Simulation summary

PBEsol predicts that MoSi2-type Au2Al (space group I4/mmm) (+1% biaxial strain in the (110) plane) has a calculated E_gap of 0.00 eV. Experiment gives unstrained Au2Al (phase not stated) a band gap of 0 eV (metallic, no gap).
r²SCAN predicts that LiBi3O4Cl2 (space group Amm2) has a main component V_zz of the EFG tensor at Li of 0.30 ×10²¹ V/m², a lithium electric field gradient (EFG) asymmetry parameter of 0.02, a Li NQCC (absolute value) of 0.286 MHz, a highest zero-field quadrupole resonance frequency of the Li nuclei of 0.143 MHz, a main component V_zz of the EFG tensor at O of -5.85 ×10²¹ V/m² and an oxygen electric field gradient (EFG) asymmetry parameter of 0.07.
sX-LDA gives barium triselenide (BaSe₃) (space group P4̄2₁m) (uniaxially strained by +2.4% along [100]) a calculated minimum direct energy gap of 1.503 eV. When unstrained BaSe3 (P-421m) is measured, the smallest direct gap is 1.7 eV (powder, optical absorption edge).
r2SCAN+rVV10 with HSE06 band edges predicts that Fe₂O₃(011̄2) (R3̄c)/Zn₂PN₃(100) (Cmc2₁) has a ΔE_v (Fe₂O₃ relative to Zn₂PN₃) of -0.16 eV and a ΔE_c (Fe₂O₃ relative to Zn₂PN₃) of -0.93 eV.
DD-r2SCANH with spin-orbit coupling predicts that Cs₂GeCl₃F (space group Pnma) has a calculated E_gap of 5.38 eV.
r2SCAN+U+rVV10 predicts that KCoVCl6 (space group C2) has an energy above the hull (EAH) of 15 meV per atom and a crystal density of 2.60 g/cc.
r²SCAN gives Na₃(SeO₄)F (space group P4̄3m) an average Na Bader charge of 0.90 e, an average Se Bader charge of 2.95 e, an average O Bader charge of -1.19 e and an average F Bader charge of -0.88 e.
r²SCAN predicts that ZrIrAl (space group P6̄2m) has a modulus of rigidity of 47.7 GPa, an elastic modulus of 131 GPa, a Poisson's ratio (μ) of 0.38, a crystal density of 9.91 g/cc, a bulk modulus −V(∂P/∂V) of 177 GPa and a universal anisotropy index (5G_V/G_R + K_V/K_R − 6) of 4.2.
r²SCAN gives HfCo₃B₂ (space group R3̄m) a crystal density of 10.52 g/cc, an energy relative to the most stable decomposition products of 32 meV per atom, a cohesive energy of the solid of 5.99 eV atom⁻¹ and a D(E_F) of 0.31 per eV per atom.
r²SCAN gives LiLa₂TcO₆ (space group P2₁/c) an electron band mass of 3.50 m_0.
r²SCAN predicts that CaAg₆In₆ (space group C2/m) has a density of states N(E) averaged over approximately E_F ± 0.4 eV of 0.314 states/eV per atom.
a thermal average over PBEsol's bands (fitted to HSE06's) gives cadmium metaarsenate (CdAs₂O₆) (space group P3̄1m) an electron conductivity effective mass (HSE06) of 0.300 m_0.